LiLa2AuO2Te2 (space group P-4m2), +1.5% biaxial strain in the (001) plane, other dimensions held | r2SCAN (remark: without LO-TO splitting) | maximum zone-center phonon frequency (no LO-TO splitting): 396 cm^-1
Y3AgGeS7 (space group P63) | r2SCAN (remark: without LO-TO splitting) | maximum zone-center phonon frequency (no LO-TO splitting): 429 cm^-1
MgMnGe₂O₆ (space group R3) | r²SCAN+U (remark: without LO-TO splitting) | maximum zone-center phonon frequency (no LO-TO splitting): 705 cm^-1
C12H11Cl3CoN6 (space group P-1), at 1 GPa | rVV10 (remark: without LO-TO splitting) | maximum zone-center phonon frequency (no LO-TO splitting): 3246 cm^-1
CoNiAgCu (space group Pmm2) | r2SCAN (remark: without LO-TO splitting) | maximum zone-center phonon frequency (no LO-TO splitting): 263 cm^-1
La₂Fe₂Al₂C (space group C2/m) | PBEsol (remark: without LO-TO splitting) | maximum zone-center phonon frequency (no LO-TO splitting): 844 cm^-1
FeNi5 (space group P4/mmm) | PBEsol (remark: without LO-TO splitting) | maximum zone-center phonon frequency (no LO-TO splitting): 299 cm^-1
BaNi(SO₄)₂ (space group C2/m) | r²SCAN+U (remark: without LO-TO splitting) | maximum zone-center phonon frequency (no LO-TO splitting): 1247 cm^-1
Rh₁₀SnPb (space group C2/m), -1% strain applied along the [100] axis | r2SCAN (remark: without LO-TO splitting) | maximum zone-center phonon frequency (no LO-TO splitting): 226 cm^-1
CsNaCdS₂ (space group I4̄m2) | LDA (remark: without LO-TO splitting) | maximum zone-center phonon frequency (no LO-TO splitting): 302 cm^-1
La₂NiAg (space group P4/mmm) | PBEsol (remark: without LO-TO splitting) | maximum zone-center phonon frequency (no LO-TO splitting): 115 cm^-1
C₂H₃KN₈O₂ (space group P1̄) | r²SCAN+rVV10 (remark: without LO-TO splitting) | maximum zone-center phonon frequency (no LO-TO splitting): 3599 cm^-1
Na4LiAgAl2F12 (space group R3) | r2SCAN (remark: without LO-TO splitting) | maximum zone-center phonon frequency (no LO-TO splitting): 669 cm^-1
KCeSiS₄ (space group P2₁) | r²SCAN+rVV10 (remark: without LO-TO splitting) | maximum zone-center phonon frequency (no LO-TO splitting): 560 cm^-1
cobalt blue (CoAl₂O₄) | PBEsol+U (remark: without LO-TO splitting) | maximum zone-center phonon frequency (no LO-TO splitting): 758 cm^-1; vs experiment: highest zone-centre phonon = 755 cm⁻¹ (single crystal, Raman)
CdZn3Se4 (space group Pm) | PBEsol (remark: without LO-TO splitting) | maximum zone-center phonon frequency (no LO-TO splitting): 225 cm^-1
ordered Mo₀.₅W₀.₅O₃ (space group P4/n) | PET-MAD-S 1.6 (machine-learned potential) (remark: without LO-TO splitting) | maximum zone-center phonon frequency (no LO-TO splitting): 1009 cm^-1
BeSiP₂ (space group I4̄2d) | r2SCAN (remark: without LO-TO splitting) | maximum zone-center phonon frequency (no LO-TO splitting): 595 cm^-1
Ti₄VSe₈ (space group C2/m) | PET-OMat-S (machine-learned potential) (remark: without LO-TO splitting) | maximum zone-center phonon frequency (no LO-TO splitting): 311 cm^-1
rhombohedral Sb2Te3 (space group R-3m) | r²SCANh (remark: without LO-TO splitting) | maximum zone-center phonon frequency (no LO-TO splitting): 177 cm^-1; vs experiment: highest zone-centre phonon = 165 cm⁻¹ (rhombohedral, Raman spectroscopy)
dolomite-type MgSn(BO₃)₂ | r2SCAN (remark: without LO-TO splitting) | maximum zone-center phonon frequency (no LO-TO splitting): 1247 cm^-1
Ti₂NbSb (space group Ama2) | SevenNet-0 (machine-learned potential) (remark: without LO-TO splitting) | maximum zone-center phonon frequency (no LO-TO splitting): 201 cm^-1
ordered Ga₀.₂₅Al₀.₇₅N (space group P3m1), at 15 GPa | PBEsol (remark: without LO-TO splitting) | maximum zone-center phonon frequency (no LO-TO splitting): 865 cm^-1
ordered Sc₀.₂₅In₀.₂₅Al₀.₅N (space group C2/m), at 6 GPa | r2SCAN (remark: without LO-TO splitting) | maximum zone-center phonon frequency (no LO-TO splitting): 697 cm^-1